First-principles data

Calculations on akimotoite (MgSiO3) (R-3) with DFT (PBEsol) yield a standard entropy at 298.15 K of 54.70 J/(mol K). In experiments on it, the standard entropy is 53.7 J/(mol K) (298.15 K, thermal relaxation calorimetry).